Simulation summary

Q: What does r2SCAN meta-GGA give for MgRh3Al2 [P-3m1]?
A: The formation energy from the elements is -1.01 eV/atom.

Task: estimate the r2SCAN+rVV10 result for rock-salt CaS.
Answer: formation energy from the elements -2.48 eV/atom
In experiments on it, the formation enthalpy is -482 kJ/mol (cubic).

Task: estimate the r2SCAN meta-GGA result for U2N2S [P-3m1].
Answer: formation energy from the elements -1.89 eV/atom

Q: What does DFT (PBE) give for hexagonal YPdAl [P-62m]?
A: The formation energy from the elements is -0.88 eV/atom.

Q: What does r2SCAN meta-GGA give for Rb<sub>2</sub>NiVF<sub>6</sub> [Fm-3m]?
A: The formation energy from the elements is -2.85 eV/atom.

Task: estimate the r2SCAN+rVV10 result for LuPt [Pm-3m].
Answer: formation energy from the elements -1.33 eV/atom
Experiment gives LuPt (Pnma) a formation enthalpy of -236.8 kJ/mol (298 K, high temperature calorimetry).

Q: What does MACE-MPA-0 (machine-learned potential) give for cristobalite-type BAsO<sub>4</sub>?
A: The formation energy from the elements is -1.84 eV/atom.

Q: What does r2SCAN meta-GGA give for Mg5Ga3 [I4/mcm]?
A: The formation energy from the elements is -0.13 eV/atom.

Task: estimate the r2SCAN meta-GGA result for Li<sub>8</sub>GeO<sub>6</sub> [P6<sub>3</sub>cm].
Answer: formation energy from the elements -2.08 eV/atom

Q: What does r2SCAN meta-GGA give for orthorhombic IrBi2 [Pbcn, no. 60]?
A: The formation energy from the elements is 0.01 eV/atom.

Q: What does r2SCAN meta-GGA give for SrEuNBr [P2/m]?
A: The formation energy from the elements is -1.55 eV/atom.

Task: estimate the r2SCAN+rVV10 result for RbSnCl2F [Cmcm].
Answer: formation energy from the elements -1.97 eV/atom

Q: What does r2SCAN+rVV10 give for Cs<sub>2</sub>Cu<sub>3</sub>Se<sub>3</sub> [Cm]?
A: The formation energy from the elements is -0.65 eV/atom.

Task: estimate the r2SCAN meta-GGA result for DyIrGe<sub>2</sub> [Immm].
Answer: formation energy from the elements -0.88 eV/atom

Task: estimate the r2SCAN meta-GGA result for ReCoOsIr<sub>5</sub> [P4/nmm].
Answer: formation energy from the elements -0.04 eV/atom

Task: estimate the r2SCAN+rVV10 result for Li<sub>2</sub>BeF<sub>4</sub> [Pnma].
Answer: formation energy from the elements -3.31 eV/atom
When Li2BeF4 (R-3) is measured, the formation enthalpy is -544.18 kcal/mol (298 K).

Q: What does r2SCAN meta-GGA give for Hf<sub>9</sub>Zr<sub>4</sub>Fe<sub>23</sub> [Amm2]?
A: The formation energy from the elements is -0.19 eV/atom.

Q: What does r2SCAN meta-GGA give for Sn<sub>3</sub>Sb<sub>2</sub>Se<sub>6</sub> [Pnma]?
A: The formation energy from the elements is -0.36 eV/atom.

Task: estimate the r2SCAN meta-GGA result for Zr<sub>3</sub>Co [Cmcm].
Answer: formation energy from the elements -0.14 eV/atom

Task: estimate the r2SCAN meta-GGA result for PtAuF6 [C2/c].
Answer: formation energy from the elements -1.30 eV/atom

Q: What does r2SCAN+rVV10 give for GaPO<sub>4</sub> [I-4]?
A: The formation energy from the elements is -2.33 eV/atom.
When GaPO4 (trigonal, P3121) is measured, the formation enthalpy is -1413 kJ/mol.

Q: What does r2SCAN+D4 give for TiOCl [Pmmn]?
A: The formation energy from the elements is -2.68 eV/atom.
Experiment gives it a formation enthalpy of -180 kcal/mol (298 K).

Q: What does HSE06 hybrid DFT give for Li<sub>2</sub>Ag<sub>2</sub>TiS<sub>4</sub> [I-42m]?
A: The formation energy from the elements is -1.05 eV/atom.

Q: What does r2SCAN meta-GGA give for Mg2Si [Fm-3m]?
A: The formation energy from the elements is -0.20 eV/atom.
As measured, Mg2Si (Fm-3m) has a formation enthalpy of -67 kJ/mol.

Task: estimate the r2SCAN meta-GGA result for BaLu2O4 [P2/c].
Answer: formation energy from the elements -3.51 eV/atom

Task: estimate the r2SCAN+rVV10 result for BaSrAuN [Cmcm].
Answer: formation energy from the elements -0.76 eV/atom

Task: estimate the r2SCAN+rVV10 result for Cs<sub>2</sub>AgAlP<sub>2</sub> [Ibam].
Answer: formation energy from the elements -0.56 eV/atom

Q: What does r2SCAN+rVV10 give for Rb<sub>2</sub>MgSiS<sub>4</sub> [C2]?
A: The formation energy from the elements is -1.38 eV/atom.

Task: estimate the r2SCAN+rVV10 result for BiCl3 [Cmcm].
Answer: formation energy from the elements -1.23 eV/atom
Experiment gives BiCl3 (phase not stated) a formation enthalpy of -379 kJ/mol (298 K).

Q: What does r2SCAN+U give for BaVO<sub>3</sub> [Pm-3m]?
A: The formation energy from the elements is -2.86 eV/atom.

Q: What does r2SCAN meta-GGA give for NbVO5 [Cm]?
A: The formation energy from the elements is -2.65 eV/atom.

Task: estimate the r2SCAN meta-GGA result for YNbN2 [P63/mmc].
Answer: formation energy from the elements -1.65 eV/atom